Simulation summary

Crystal	Symmetry	Case	Theory	Remark	Volume [Å³/atom]	experiment
Ir5Pt3	P4/mmm	at 7.5 GPa	r²SCAN+SOC	-	14.3	-
thallium lead scandium chloride (TlPbScCl6)	P-31c, trigonal	-	r²SCAN+rVV10	-	30.7	-
sodium bismuth hafnium oxide (NaBiHf2O6)	Imm2, orthorhombic	+2% [001] uniaxial strain	DFT (r2SCAN)	-	13.3	-
GaSnS2	I4/mcm	-	DFT (r2SCAN)	-	24.1	-
CaGeSe2	Pm, monoclinic	-	DFT (r2SCAN)	-	25.4	-
WPO4	Amm2, orthorhombic	-	DFT (r2SCAN)	doubtful: two programs disagree under PBEsol	15.5	-
calcium nickel germanide (Ca2NiGe2)	C2/m, monoclinic	-	MACE-MPA-0 (machine-learned potential)	-	21.0	-
cesium lithium tin sulfide (CsLiSnS2)	C2/m, monoclinic	-	DFT (PBEsol)	-	27.8	-
Zn3InN3	R3m	-	DFT (r2SCAN)	-	12.8	-
HfAgIn intermetallic	Cmcm, orthorhombic	-	DFT (r2SCAN)	-	19.9	-
Rb3PbGe2Cl9	P-3m1, trigonal	-	r²SCAN+rVV10	-	30.3	-
Heusler LiNi2Ge	Fm-3m	-	DFT (r2SCAN)	-	11.1	-
Ni3Al2Bi intermetallic	P-6m2, hexagonal	-	hybrid DFT (HSE06)	-	15.5	-
silver manganese bromide (AgMn2Br6)	P-31m, trigonal	-	r²SCAN+U+rVV10	-	26.1	-
otavite (CdCO3)	R-3c	-	optB86b-vdW	-	11.6	volume 11.39 Å³/atom (diffraction)
VHg	R-3m	-	MACE-MPA-0 (machine-learned potential)	not the ground state	17.7	-
beta-NiMn	-	-1.6% [110] uniaxial strain	DFT (PBEsol)	-	11.8	unstrained NiMn (Pm-3m): volume 13.23 Å³/atom (diffraction)
Na3Hg2	P42/mnm	-	DFT (r2SCAN)	-	27.5	volume 28.31 Å³/atom (diffraction)
lanthanum copper silver silicide (LaCuAg3Si2)	Amm2, orthorhombic	+1.5% (001) biaxial strain	PET-OMat-S (machine-learned potential)	-	18.7	-
MgTi3N	Pm-3m	-	DFT (PBEsol)	-	14.3	-
lanthanum titanium gold germanide (La2TiAu3Ge4)	P-4m2, tetragonal	-	DFT (r2SCAN)	-	21.0	-
CrGeIrO6	P42nm, tetragonal	-	r²SCAN+U	-	9.9	-
Ga5Al3NSb7	Pmm2, orthorhombic	-	PET-OMAD-S (machine-learned potential)	-	25.7	-
S2As2O9	P21/c, monoclinic	pressurized to 2 GPa	r²SCAN+D3(BJ)	-	12.7	S2As2O9 (P21/c) at ambient pressure: volume 14.13 Å³/atom (diffraction)
quadruple perovskite SrCu3Ru4O12	-	-	DFT (r2SCAN)	-	10.3	-
PbSiGe2	Amm2	-	PET-OMat-S (machine-learned potential)	-	27.2	-
aluminum germanide (AlGe)	Cmcm, orthorhombic	-	DFT (r2SCAN)	-	19.6	-
palladium tin antimonide (Pd4SnSb)	P4mm, tetragonal	-	DFT (r2SCAN)	-	17.8	-
rubidium silver vanadium telluride (Rb2Ag2VTe4)	C222, orthorhombic	-	r²SCAN+rVV10	-	33.1	-
magnesium zinc sulfide (MgZnS2)	P3m1, trigonal	-	DFT (r2SCAN)	-	19.3	-
LuLi2GaS4	I-4	-	PET-MAD-S 1.6 (machine-learned potential)	-	22.1	-
cesium strontium nickel fluoride (Cs2SrNiF6)	Fm-3m, cubic	-	r²SCAN+U	-	17.6	-